{"formula": "amorphous Al66Si34 oxynitride with 42% N", "xc": "r²SCAN with HSE06's shift", "remark": "a learned potential made the glass", "calculated E_Tauc [eV]": 4.780, "index of refraction (n) for 633 nm light": 1.818}
{"formula": "BaRh6Ge3Si", "sg": "#187", "xc": "r2SCAN meta-GGA", "DOS at EF [per eV per atom]": 0.39}
{"formula": "Hf2PtGa2", "sg": "#127", "xc": "r2SCAN meta-GGA", "5d-projected electron count per Hf site in the occupied bands": 3.0, "hafnium 5d band centre (filled states only, Fermi level at zero) [eV]": -2.33, "5d-projected electron count per Pt site in the occupied bands": 8.8, "platinum 5d band centre (filled states only, Fermi level at zero) [eV]": -3.86, "4s-projected electron count per Ga site in the occupied bands": 1.0, "gallium 4s band centre (filled states only, Fermi level at zero) [eV]": -7.46}
{"formula": "LaAu4Sn12", "sg": "#204", "xc": "r2SCAN meta-GGA", "5d-projected electron count per La site in the occupied bands": 2.0, "lanthanum 5d band centre (filled states only, Fermi level at zero) [eV]": -2.36, "4f-projected electron count per La site in the occupied bands": 0.2, "lanthanum 4f band centre (filled states only, Fermi level at zero) [eV]": -0.89, "5d-projected electron count per Au site in the occupied bands": 9.5, "gold 5d band centre (filled states only, Fermi level at zero) [eV]": -5.54}
{"formula": "NiGe", "sg": "#194", "xc": "r2SCAN meta-GGA", "bulk modulus [GPa]": 155}
{"formula": "Pd0.125Ge0.875S", "sg": "#62", "case": "random substitutional alloy", "xc": "r²SCAN+rVV10", "remark": "The cell didn't keep the structure that is given, since its atoms moved up to 1.1 Å from their sites, so its values are those of a distorted form", "V/N [Å³/atom]": 20.7}
{"formula": "Mn3Ir", "sg": "#59", "xc": "r2SCAN meta-GGA", "ħω_p [eV]": 3.45, "r.m.s. Fermi speed [×10⁵ m/s]": 3.42, "figure of merit ρ0λ [×10⁻¹⁶ Ω m²]": 15.6, "lowest Drude plasma frequency [eV]": 3.16, "maximum plasma frequency [eV]": 3.63, "ρλ along the most favorable axis [×10⁻¹⁶ Ω m²]": 14.4}
{"formula": "Hf2RhCu", "sg": "#123", "xc": "r2SCAN meta-GGA", "R at λ = 450 nm [%]": 40, "R at λ = 550 nm [%]": 49, "R at λ = 633 nm [%]": 59, "R at λ = 650 nm [%]": 60}
{"formula": "AlGa4NPAs3", "sg": "#8", "xc": "HSE06 hybrid DFT", "effective mass of electrons [m₀]": 0.11}
{"formula": "BaScAgSe3", "sg": "Cmcm", "xc": "PET-OMAD-S (machine-learned potential)", "remark": "without LO-TO splitting", "ω_max(Γ) [cm^-1]": 221}
{"formula": "Zr8C4O", "sg": "P-4m2", "xc": "r2SCAN meta-GGA", "vibrational contribution to the free energy at 50 K [meV atom⁻¹]": 55, "vibrational contribution to the free energy at 100 K [meV atom⁻¹]": 53, "vibrational contribution to the free energy at 200 K [meV atom⁻¹]": 42, "vibrational contribution to the free energy at 298 K [meV atom⁻¹]": 23, "vibrational contribution to the free energy at 600 K [meV atom⁻¹]": -75, "vibrational contribution to the free energy at 1000 K [meV atom⁻¹]": -261}
{"formula": "perovskite BiInO3", "sg": "#33", "xc": "r2SCAN meta-GGA", "thermal expansion coefficient along the a axis at 300 K [ppm/K]": 3.1, "thermal expansion coefficient along the b axis at 300 K [ppm/K]": 15.6, "c-axis CTE at 300 K [ppm/K]": 10.3}
{"formula": "(11-23) huntite-type HoAl3(BO3)4 surface", "case": "outermost layer 3 O, subsurface B, from the bulk band edges", "xc": "r2SCAN meta-GGA", "remark": "4f levels left out", "surface ionization energy [eV]": 7.63}
{"formula": "RbAmI6", "sg": "#2", "xc": "r²SCAN+rVV10", "V/N [Å³/atom]": 42.3}
{"formula": "Ag3SF2", "sg": "Immm", "xc": "r2SCAN meta-GGA", "G [GPa]": 8.7, "E-modulus [GPa]": 25.2, "Poisson's coefficient ν": 0.45, "crystallographic density Dx [g/cc]": 6.85, "modulus of hydrostatic compression [GPa]": 75.7, "universal elastic anisotropy index": 2.6}
{"formula": "C6H15N3O10P2", "sg": "#4", "xc": "r²SCAN+rVV10", "V/N [Å³/atom]": 8.9, "experiment": "volume = 9.29 Å³/atom (293 K, diffraction)"}
{"formula": "NbVCr", "sg": "#74", "xc": "r2SCAN meta-GGA", "color coordinate L*": 84, "CIELAB a* (+ red, − green)": -2, "CIE b*": 2, "CIELAB chroma": 2}
{"formula": "Ca7Ag2Au2", "sg": "Imm2", "xc": "r2SCAN meta-GGA", "light transmittance τv of a 10 nm layer [%]": 50, "spectral width of the hyperbolic regime [eV]": 0.00, "absorptive part ε2 of the interband dielectric function averaged from 800 to 2500 nm": 34}
{"formula": "Li2O", "sg": "#225", "case": "Li vacancy defect (VLi)", "xc": "HSE06 hybrid DFT", "remark": "further charges may be stable", "acceptor ionization energy (-/0) [eV]": 0.66, "trap depth Ec − Et (-/0) [eV]": 5.99}
{"formula": "BaPuTiO6", "sg": "P-31c", "xc": "r²SCAN+U", "zz component of the Ba electric-field-gradient tensor in its principal axis system [×10²¹ V/m²]": -8.26, "ηQ(Ba)": 0.00, "absolute value of eQV_zz/h at the barium nucleus [MHz]": 47.1, "highest pure quadrupole resonance frequency of barium [MHz]": 23.6, "zz component of the Ti electric-field-gradient tensor in its principal axis system [×10²¹ V/m²]": -0.28, "ηQ(Ti)": 0.00}
{"formula": "Mg2SnSe4", "sg": "Pnma", "xc": "G0W0 from r²SCAN, before the exciton", "calculated G₀W₀ quasiparticle gap (excitonic effects neglected) [eV]": 2.90}
{"formula": "SeS", "sg": "#5", "xc": "r²SCAN + SOC", "σ/τ at zero doping and T = 900 K [×10¹⁸ per Ω m s]": 0.00089}
{"formula": "Zn4TeSe2S", "sg": "#121", "case": "for T = 600 K", "xc": "r2SCAN meta-GGA", "lattice thermal conductivity along the a axis [W/m·K]": 5.5, "lattice thermal conductivity along [010] [W/m·K]": 5.5, "phonon thermal conductivity parallel to c [W/m·K]": 5.7}
{"formula": "AlB2-type MgB2", "sg": "P6/mmm", "xc": "r²SCAN + SOC", "remark": "The undoped crystal's own electrons and holes change the coefficient by 10 μV/K or more up to 10²¹ per cm³ at 300 K, up to 10²¹ at 600 K and up to 10²¹ at 900 K, and the second set's often at heavier doping and lower temperature too. Those values hang on the overlap, and on giving electrons and holes the same relaxation time. r2SCAN can close a real gap. HSE06 gives these bands no gap", "σ/τ at zero doping and T = 300 K [×10¹⁸ per Ω m s]": 1000, "σ/τ at zero doping and T = 600 K [×10¹⁸ per Ω m s]": 1000, "σ/τ at zero doping and T = 900 K [×10¹⁸ per Ω m s]": 1000}
{"formula": "CaFe3Ti4O12", "sg": "#204", "xc": "HSE06 hybrid DFT", "maximum magnitude of the atomic-sphere moment μ(Fe) [μB]": 3.43, "experiment": "ordered moment = 3.78 μB (for Fe, 1.5 K, neutron powder diffraction)"}
{"formula": "Sr7Zr(BO3)6", "sg": "#148", "xc": "HSE06 hybrid DFT", "high-frequency dielectric constant": 2.88, "refractive index": 1.70, "optical birefringence": 0.024, "normal-incidence reflectivity from ε∞": 0.067, "electronic polarizability αe [Å³ per formula unit]": 39.3}
{"formula": "Pt2AuZn6", "sg": "#71", "xc": "r2SCAN meta-GGA", "orbital-resolved DOS at EF for Pt 5d (eV⁻¹ per Pt atom)": 0.16, "orbital-resolved DOS at EF for Au 5d (eV⁻¹ per Au atom)": 0.043, "orbital-resolved DOS at EF for Zn 3d (eV⁻¹ per Zn atom)": 0.008}
{"formula": "KTlMoCl6", "sg": "#163", "xc": "r²SCAN+U+rVV10", "shortest Mo–Cl bond length [Å]": 2.40, "shortest K–Cl bond length [Å]": 3.10, "shortest Tl–Cl bond length [Å]": 3.16}
{"formula": "BTe", "sg": "#42", "xc": "HSE06+BSE", "binding energy Eb of the lowest-energy direct exciton [eV]": 0.256, "BSE refractive index at 589 nm": 3.210}
{"formula": "Na4PaNp3Se8", "sg": "#166", "xc": "r²SCAN+rVV10", "E_hull [meV atom⁻¹]": 14, "cohesive energy per atom [eV atom⁻¹]": 4.65, "crystallographic density Dx [g/cc]": 6.60, "ΔHf (incl. SOC) [eV atom⁻¹]": -1.630}
{"formula": "Sr2CuAl", "sg": "#160", "xc": "r²SCAN+rVV10", "logarithmic volume derivative of the magnetic moment": -2.82, "modulus of hydrostatic compression [GPa]": 20.8}
{"formula": "Ba6N2Te3", "sg": "#167", "case": "for T = 300 K", "xc": "r²SCAN+rVV10", "lattice thermal conductivity along the a axis [W/m·K]": 0.80, "lattice thermal conductivity along [010] [W/m·K]": 0.80, "phonon thermal conductivity parallel to c [W/m·K]": 1.1}